First-principles data

We ran r2SCAN meta-GGA on InAl4P5 (space group I-4) and found that its lattice parameter a is 8.783 Å, its c-axis lattice parameter is 5.562 Å, its density is 2.923 g cm⁻³ and its average nearest-neighbour interatomic distance is 2.388 Å.
We ran r2SCAN meta-GGA on a cadmium-on-indium substitution (Cd_In) in BiInO2 (space group R-3m, no. 166) (1 out of 7) and found that its lattice parameter a is 3.354 Å, its c-axis lattice parameter is 20.62 Å, its average distance from the impurity site to the 6 nearest atoms is 2.330 Å and its change in average atomic volume is -0.395 %.
When a tellurium-on-bromine substitution (Te_Br) (site 2 of 2) in Br4F2Rb2Ta (space group C2/m, no. 12) (1 out of 16) is calculated with r2SCAN meta-GGA, the lattice parameter a is 9.629 Å, the unit-cell edge length b is 10.66 Å, the c-axis lattice parameter is 7.051 Å, the average distance from the dopant atom to the nearest neighboring atom is 2.581 Å and the change in average atomic volume is 1.798 %.
We ran r2SCAN+rVV10 on a magnesium-on-platinum substitution (Mg_Pt) in PtTe (space group R-3m, no. 166) (with 12.5% magnesium) and found that its lattice parameter a is 4.022 Å, its c-axis lattice parameter is 19.94 Å, its average distance from the impurity site to the 6 nearest atoms is 2.791 Å and its change in average atomic volume is 1.588 %.
We ran DFT (PBEsol) on a gallium-on-germanium substitution (Ga_Ge) in Ge2Mg2SrZn2 (space group R-3m, no. 166) (1 out of 8) and found that its lattice parameter a is 4.424 Å, its c-axis lattice parameter is 25.00 Å, its average distance from the impurity site to the 10 nearest atoms is 2.907 Å and its change in average atomic volume is 0.023 %.
When CrO12W3 (space group Cm, no. 8) (ε_biax = +1% in the (001) plane) is calculated with r2SCAN meta-GGA, the lattice parameter a is 10.77 Å, the unit-cell edge length b is 10.82 Å, the c-axis lattice parameter is 3.794 Å, the density is 5.974 g cm⁻³, the average nearest-neighbour interatomic distance is 1.755 Å and the min. W–1NN distance is 1.750 Å.
When a chlorine-on-tellurium substitution (Cl_Te) (next to 3 As) in As2Ge2Te5 (space group P-3m1, no. 164) (with 20% chlorine) is calculated with r2SCAN+rVV10, the lattice parameter a is 4.155 Å, the c-axis lattice parameter is 16.30 Å and the change in average atomic volume is -1.541 %.
When a gallium-on-cadmium substitution (Ga_Cd) (site 3 of 6) in Cd6STe6Zn (space group P1, no. 1) (1 out of 12) is calculated with r2SCAN meta-GGA, the lattice parameter a is 4.520 Å, the unit-cell edge length b is 7.833 Å, the c-axis lattice parameter is 13.54 Å, the average distance from the impurity site to the 4 nearest atoms is 2.765 Å and the change in average atomic volume is 0.008 %.
When Co2RbSe2 (space group I4/mmm, no. 139) is calculated with DFT (PBEsol), the lattice parameter a is 3.817 Å, the c-axis lattice parameter is 13.59 Å, the density is 6.060 g cm⁻³, the average nearest-neighbour interatomic distance is 2.532 Å and the minimum nearest-neighbour distance is 2.311 Å.
We ran r2SCAN meta-GGA on B2GaO6Y (space group R-3, no. 148) and found that its lattice parameter a is 4.762 Å, its c-axis lattice parameter is 15.51 Å, its density is 4.519 g cm⁻³ and its average nearest-neighbour interatomic distance is 1.531 Å.
We ran DFT (PBEsol) on inverse Heusler Fe2CoSi (space group F-43m) and found that its lattice parameter a is 5.533 Å. As measured, it has a = 5.64 Å (polycrystal, 295 K, powder X-ray diffraction).
We ran revTPSS on CsCuS6 (space group P-1, no. 2) (remark: it relaxed far from the starting structure) and found that its lattice parameter a is 7.271 Å, its unit-cell edge length b is 12.544 Å, its c-axis lattice parameter is 11.184 Å, its unit-cell parameter α is 75.26 degrees, its crystallographic angle β is 84.81 degrees and its unit-cell parameter γ is 79.54 degrees.
When Al2CuIr (space group Cmme, no. 67) is calculated with r2SCAN meta-GGA, the lattice parameter a is 5.072 Å, the unit-cell edge length b is 8.055 Å, the c-axis lattice parameter is 5.203 Å, the density is 9.677 g cm⁻³, the average nearest-neighbour interatomic distance is 2.543 Å and the min. Al–1NN distance is 2.536 Å. Experimentally, Al2CuIr (Cmme) has a = 5.065 Å (X-ray powder diffraction, on the paper's own axes).
We ran r2SCAN meta-GGA on Ti2RuZn (space group P4/mmm) (+2% uniaxial strain along [001]) and found that its lattice parameter a is 3.069 Å, its c-axis lattice parameter is 6.342 Å, its density is 7.287 g cm⁻³, its average nearest-neighbour interatomic distance is 2.670 Å, its min. Zn–1NN distance is 2.725 Å and its longest Zn–X distance (X = first-shell neighbor) is 2.725 Å.
When As2PTe3Y6 (space group P-1, no. 2) is calculated with r2SCAN meta-GGA, the lattice parameter a is 4.173 Å, the unit-cell edge length b is 8.546 Å and the c-axis lattice parameter is 9.517 Å.
We ran HSE06 hybrid DFT on AgCdGaSeTe2 (space group Cc, no. 9) and found that its lattice parameter a is 7.727 Å, its unit-cell edge length b is 13.10 Å, its c-axis lattice parameter is 7.700 Å, its density is 5.701 g cm⁻³, its average nearest-neighbour interatomic distance is 2.578 Å and its lattice angle β of the conventional cell is 111.0 degrees.
When Hf5N7VZr (space group R3m, no. 160) is calculated with DFT (PBEsol) (remark: not the ground state; doubtful), the lattice parameter a is 3.161 Å and the c-axis lattice parameter is 53.64 Å.
We ran r2SCAN meta-GGA on MoI2 (molybdenum(II) iodide) (space group Cmce, no. 64) and found that its lattice parameter a is 16.651 Å, its unit-cell edge length b is 12.806 Å and its c-axis lattice parameter is 12.823 Å. Experiment gives it a = 15.803, b = 12.562, c = 12.562 Å (diffraction, on the paper's own axes).
We ran r2SCAN meta-GGA on CoCu2I4 (space group Fmm2, no. 42) and found that its lattice parameter a is 8.556 Å, its unit-cell edge length b is 8.560 Å, its c-axis lattice parameter is 11.79 Å, its density is 5.337 g cm⁻³, its average nearest-neighbour interatomic distance is 2.594 Å and its min. Cu–1NN distance is 2.604 Å.
We ran r2SCAN meta-GGA on Cd2Mg2STe3 (space group Cm, no. 8) (external pressure of 1.5 GPa) and found that its lattice parameter a is 14.70 Å, its unit-cell edge length b is 4.423 Å, its c-axis lattice parameter is 7.640 Å, its density is 4.679 g cm⁻³, its average nearest-neighbour interatomic distance is 2.631 Å and its min. Mg–1NN distance is 2.507 Å.
When MgHgI2 (space group R-3m) is calculated with r2SCAN meta-GGA, the lattice parameter a is 4.145 Å, the c-axis lattice parameter is 34.54 Å, the density is 4.639 g cm⁻³, the average nearest-neighbour interatomic distance is 3.212 Å and the minimum nearest-neighbour distance is 2.924 Å.
When AuPdScZn (space group F-43m, no. 216) is calculated with r2SCAN meta-GGA, the lattice parameter a is 6.420 Å, the density is 10.38 g cm⁻³ and the average nearest-neighbour interatomic distance is 2.780 Å.
We ran r2SCAN meta-GGA on AuCa2Cu (space group Fm-3m, no. 225) and found that its lattice parameter a is 7.141 Å, its density is 6.214 g cm⁻³ and its average nearest-neighbour interatomic distance is 3.092 Å.
We ran r2SCAN meta-GGA on lanthanum on a lattice site (La_W) (12-fold site) in A15 wolfram (with 12.5% lanthanum) and found that its lattice parameter a is 5.192 Å, its average distance from the impurity site to the 12 nearest atoms is 2.927 Å and its change in average atomic volume is 8.462 %.